Crystal & Symmetry & System & Functional & Remark & Result & experimental value \\
\hline
chalcopyrite LiInTe2 & I-42d & - & DFT (r2SCAN) & without LO-TO splitting & highest zone-center phonon frequency 316 cm-1 & - \\
Ti$_{2}$MoMn & P4/mmm & - & DFT (r2SCAN) & - & reflectance (450 nm) 51 %; reflectance (550 nm) 57 %; reflectance (633 nm) 60 %; reflectance (650 nm) 61 % & - \\
WSi & P4/nmm & (110) surface & DFT (r2SCAN) & - & surface energy 2.47 J/m2 & - \\
Co$_{2}$Pd$_{3}$Pt$_{3}$ & Fmmm & - & EAM (force field) & not the ground state & shear modulus (Hill average) 74.15 GPa; Young's modulus (Hill average) 203.1 GPa; highest zone-centre vibration of the computed cell 244.0 cm⁻¹; Poisson's ratio (Hill average) 0.369; longitudinal speed of sound in a polycrystal 4.834 km/s; transverse speed of sound in a polycrystal 2.200 km/s & - \\
zinc-blende magnesium telluride & - & under biaxial strain of -0.5% in the (110) plane & BLYP & - & energy relative to the unstrained cell 0.364 meV/atom; mean in-plane stress, positive in tension -0.324 GPa & - \\
beta-Ga2O3 & C2/m & Al on Ga's site next to C on O's site & PBE0 & Al_Ga–C_O(+2) has rearranged away from the named sites; the host may rearrange around Al_Ga–C_O(+2) & transition level above valence band (+2/0) 2.84 eV & - \\
CoPdF6 & R-3 & - & r²SCAN+U & - & elastic constant (C11) 72.7 GPa; elastic constant (C12) 7.5 GPa; elastic constant (C13) 40.2 GPa; elastic constant (C33) 99.4 GPa; elastic constant (C44) 51.4 GPa; elastic constant (C14) -22.7 GPa & - \\
LiMnO2 & Pmmn & - & r²SCAN+U & - & calculated band gap 1.86 eV & - \\
ZrAuSn & Pnma & - & PET-OMAD-S (machine-learned potential) & - & volume 20.1 Å³/atom & - \\
C$_{38}$H$_{8}$F$_{20}$Mo$_{2}$N$_{2}$O$_{8}$ & P-1 & - & r²SCAN+rVV10 & - & energy above hull 365 meV/atom; cohesive energy 5.48 eV/atom; density 2.24 g/cm³ & - \\
CaGe$_{2}$F$_{6}$ & C2/c & - & DFT (r2SCAN) & - & elastic constant (C11) 39.9 GPa; elastic constant (C12) 11.3 GPa; elastic constant (C13) -10.3 GPa; elastic constant (C22) 8.5 GPa; elastic constant (C23) -1.5 GPa; elastic constant (C33) 14.7 GPa & - \\
SrRhSi6 & P4/mmm & - & hybrid DFT (HSE06) & - & calculated band gap 0.00 eV & - \\
boron nitride & F-43m & C$_\text{B}$-Si$_\text{B}$ & hybrid DFT (HSE06) & shallow levels aren't counted & highest stable charge 2 e; lowest stable charge 0 e & - \\
BaIn$_{2}$Al$_{2}$ & I4/mmm & (100) surface & DFT (r2SCAN) & - & work function 3.62 eV & - \\
orthorhombic strontium hafnate & Pnma & - & DFT (r2SCAN) & - & density-of-states mass of the electrons 0.88 mₑ; density-of-states mass of the holes 9.92 mₑ; electrons' least distance to the next band, among the states near their edge 0.01 eV; electron mass in the lightest direction 0.52 mₑ; electron mass in the heaviest direction 0.93 mₑ; distance from the electrons' edge to the other spin's 0.00 eV & - \\
Rh$_{4}$SnSb$_{3}$ & Pm & recoil-free γ-ray resonance absorption by tin-119 & DFT (r2SCAN) & - & isomer shift against CaSnO3 or SnO2 (Sn) 1.74 mm/s; quadrupole splitting (Sn) -1.02 mm/s; field gradient Vzz (Sn) 11.8 ×10²¹ V/m²; field gradient's asymmetry (Sn) 0.55 & - \\
YZr$_{4}$N$_{4}$ & I4/m & (110) surface, Y termination above ZrN & DFT (r2SCAN) & - & work function 2.67 eV & - \\
a-Si$_{16.7}$Al$_{10.9}$P$_{6.5}$O$_{65.9}$ & - & - & r²SCAN+rVV10 & a learned potential made the glass & Cahill-Pohl minimum thermal conductivity at 300 K 1.0 W/(m K); Cahill-Pohl minimum thermal conductivity at high temperature 1.2 W/(m K); longitudinal speed of sound 5.77 km/s; transverse speed of sound 3.39 km/s & - \\
Y5Co2Au & I4/mcm & - & DFT (r2SCAN) & - & largest spin moment within a sphere 1.23 μB; best other order less best altermagnet -28 meV per magnetic atom & - \\
WFeCo & Imma & - & DFT (r2SCAN) & - & unscreened plasma energy of free electrons 3.88 eV; least unscreened plasma energy over polarisations 3.65 eV; lowest plasmon 21.52 eV; sunlight absorbed by an opaque piece 38 %; daylight through a 10 nm film 16 %; width of hyperbolic range 0.00 eV & - \\
Ti$_{2}$In$_{2}$N & R-3m & - & DFT (r2SCAN) & - & formation energy -0.93 eV/atom & - \\
CaBi$_{2}$O$_{4}$ & C2/m & free carriers (electrons) & r²SCAN with spin–orbit coupling & - & Seebeck coefficient at 300 K (doping 1e+18 per cm³) -430 μV/K; Seebeck coefficient at 300 K (doping 1e+19 per cm³) -237 μV/K; Seebeck coefficient at 300 K (doping 1e+20 per cm³) -82 μV/K & - \\
hafnium molybdate & P-3m1 & -3.6% biaxial strain in (0001), no Poisson relaxation & DD-RSH-CAM & - & calculated smallest direct gap 6.479 eV & - \\
KMg$_{2}$BiSe & P2/m & (11-1) surface & r²SCAN+rVV10 & - & surface energy 0.38 J/m2 & - \\
BaMn$_{2}$O$_{3}$ & Immm & - & r²SCAN+U & - & calculated band gap 1.87 eV & - \\
AlVMoO$_{7}$ & Pnma & - & DFT (r2SCAN) & - & rms displacement along one axis at 298 K (Al) 0.074 Å; rms displacement along one axis at 298 K (V) 0.080 Å; rms displacement along one axis at 298 K (Mo) 0.070 Å; rms displacement along one axis at 298 K (O) 0.111 Å & - \\
K2CePuS4 & P2/m & - & r²SCAN+rVV10 & - & mean electron effective mass 11.00 m_e & - \\
Hf2FeNiBi2 & I-42d & at 600 K & DFT (r2SCAN) & - & frequency below which heat is carried (50%) 67 cm-1; frequency below which heat is carried (90%) 122 cm-1 & - \\
K$_{4}$SiGeP$_{4}$ & I222 & [001] axis strained uniaxially by +1% & PET-MAD-S 1.6+D3(BJ) (machine-learned potential) & - & volume 27.2 Å³/atom & - \\
monoclinic bismuth oxide & - & under biaxial strain of +1.5% in the (001) plane & DFT (r2SCAN) & - & lattice constant a 5.969 Å; lattice constant b 8.303 Å; lattice constant c 7.477 Å; density 9.099 g/cm³; mean distance to the nearest neighbour 2.158 Å; shortest distance from Bi to its first shell of neighbours 2.129 Å & Bi2O3 (alpha, monoclinic, P21/c): a = 5.849, b = 8.164, c = 7.504 Å (300 K, synchrotron powder XRD, on the paper's own axes); unstrained Bi2O3 (α, P21/c): density = 9.4 g/cm³ (X-ray density) \\
cubic barium zirconate & Pm-3m & (210) surface, BaO termination above ZrO$_{2}$, from the bulk band edges & hybrid DFT (HSE06) & - & surface ionization energy 5.17 eV & - \\
Ba$_{2}$ZnBi$_{2}$ & Ibam & - & GW (G0W0 from r²SCAN) & - & calculated band gap 0.69 eV & - \\